First-principles data

| Compound | Space group | Case | Theory | Result | experimental value |
|---|---|---|---|---|---|
| SrNi₂As₂ | I4/mmm | wavelength: 633, thickness: 10 | PBEsol | minimum plasma energy over polarizations 4.26 eV; intermediate-to-maximum principal plasma frequency ratio 0.83; energy width ΔE of the transparent range above the lowest plasmon resonance 0.00 eV; reflectance R at λ = 633 nm 55 %; plasmonic figure of merit −ε′/ε″ at 633 nm 0.19; CIELAB lightness 75 | - |
| GaBP₂ | P3m1 | - | PBEsol | Θ_D (elastic) 610.1 K | - |
| LaTiSn₃ | P6₃/mmc | - | r2SCAN | phonon-limited resistivity at room temperature along the most conductive direction (r2SCAN) 40.97 μΩ·cm; resistivity anisotropy ρ_max/ρ_min (r2SCAN) 1; phonon-limited resistivity at 77 K from the Ziman formula (r2SCAN) 7.11 μΩ·cm; phonon-limited temperature coefficient of resistivity α (r2SCAN, 300 K) 0.36 % per K; r2SCAN Drude scattering time τ at room temperature 21.0 fs; Drude plasma frequency calculated with r2SCAN 2.38 eV | - |
| RbNaMn₂N₂ | P4/nmm | - | r2SCAN | density ρ 3.41 g cm⁻³; energy above the lowest-energy combination of other phases 92 meV per atom; cohesive energy E_c 3.29 eV/atom; Fermi-level density of states 0.18 per eV per atom | - |
| Hg₃As₄O₁₂ | P3̄1m | - | r2SCAN | E_f -1.09 eV/atom | - |
| double perovskite Sr₂CdWO₆ | P2₁/c | - | r2SCAN | density ρ 6.90 g cm⁻³; energy above the lowest-energy combination of other phases -14 meV per atom; cohesive energy E_c 5.60 eV/atom | - |
| YAlO3 | Pnma | - | diffusion Monte Carlo on cohesion (with LDA's fixed nodes, against r2SCAN) | diffusion Monte Carlo correction to the cohesive energy 0.07 eV/atom | - |
| thallium hexafluorosilicate | Fm3̄m | - | SevenNet-0 (machine-learned potential) | volume per atom 18.0 Å³/atom | - |
| CoPd | P6̄m2 | double counting: fixed, kelvin: 600 | PBEsol+DMFT at 600 K with a fixed double counting, paramagnetic | DMFT bandgap E_g in the PM phase 0.0 eV; DMFT mass enhancement 1/Z 3.9; coefficient of the T-linear electronic heat capacity per formula unit in DMFT 69.6 mJ/(mol K²); largest long-time local moment (z component, paramagnetic DMFT) 1.6 μ_B; highest DMFT-calculated instantaneous local moment along the quantization axis 1.91 μ_B | Pd0.5Co0.5 (alloy): band gap = 0 eV (metallic, no gap) |
| gallium antimonide | - | ε_biax = -0.75% in the (110) plane | PBE | volume per atom 30.0 Å³/atom | - |
| LaAl6 | Pm-3m | - | PBEsol | lowest q = 0 optical phonon frequency ν_opt (minus sign if imaginary) -98.94 cm-1 | - |
| Ti₄CN₃ | P4/mmm | - | PW91 | density of states N(E) averaged over approximately E_F ± 0.2 eV 0.401 states/eV per atom | - |
| half-Heusler TiNiGe | F-43m | - | PBE | lowest q = 0 optical phonon frequency ν_opt (minus sign if imaginary) 235.0 cm-1 | - |
| zinc-blende cadmium selenide | F4̄3m | ε_biax = +0.8% in the (001) plane | PBEsol | calculated lowest direct bandgap 0.426 eV | unstrained CdSe (zincblende, F-43m): band gap = 1.7 eV (300 K) |
| niobium carbide | P6̄m2 | - | PBEsol | density of states N(E) averaged over approximately E_F ± 0.2 eV 0.806 states/eV per atom; mean Fermi velocity ⟨v_F⟩ 3.708 10⁵ m/s; free-carrier plasma energy averaged over all directions 5.500 eV; unscreened plasma energy in the basal plane 5.647 eV; c-axis Drude plasma frequency 5.193 eV; ⟨ρλ⟩ (orientational average) 6.969 10⁻¹⁶ Ω m² | - |
| 3C-silicon carbide | F4̄3m | ε_biax = +1.5% in the (110) plane | LDA | volume per atom 10.3 Å³/atom | unstrained SiC (F-43m): volume = 10.35 Å³/atom (diffraction) |
| K₃CrS₂F₄ | P1̄ | - | r2SCAN+rVV10 | volume per atom 19.3 Å³/atom | - |
| Ag₃Sb | P6̄m2 | - | vdW-DF2 | density of states N(E) averaged over approximately E_F ± 0.2 eV 0.388 states/eV per atom | - |
| β-sodium borohydride | P4₂/nmc | - | r2SCAN | density ρ 1.17 g cm⁻³; energy above the lowest-energy combination of other phases -84 meV per atom; cohesive energy E_c 3.15 eV/atom | NaBH4 (Fm-3m): density = 1.07 g/cm³ |
| WReOsB | Cmc2₁ | - | r2SCAN | density ρ 19.03 g cm⁻³; energy above the lowest-energy combination of other phases 75 meV per atom; cohesive energy E_c 7.62 eV/atom; Fermi-level density of states 0.57 per eV per atom | - |
| Ba2LaSbO6 | R-3 | - | CHGNet 0.3.0 (machine-learned potential) | volume per atom 16.6 Å³/atom | - |
| titanium disulfide | R3̄m | - | r2SCAN+D4 | electron density-of-states effective mass 2.33 m_e; smallest splitting between the lowest and next conduction bands near the conduction band minimum 1.39 eV; effective electron mass m_n* in the direction of lowest mass 0.53 m_e; heaviest principal electron mass 2.06 m_e; energy of the next band above the CBM at the same k-point, relative to the CBM 1.49 eV; DOS effective mass m_d* for holes 0.83 m_e | TiS2 (C6 (CdI2 type), P-3m1): electron mass = 1.5 m_e (9e+20 carriers per cm³, 298 K, n-type, slightly Ti-rich) |
| Ca2Pd | Fm-3m | - | PBE | volume per atom 29.6 Å³/atom | - |
| γ-titanium aluminide | P4/mmm | under 20 GPa pressure | EAM (force field) | lowest q = 0 optical phonon frequency ν_opt (minus sign if imaginary) 235.4 cm-1 | - |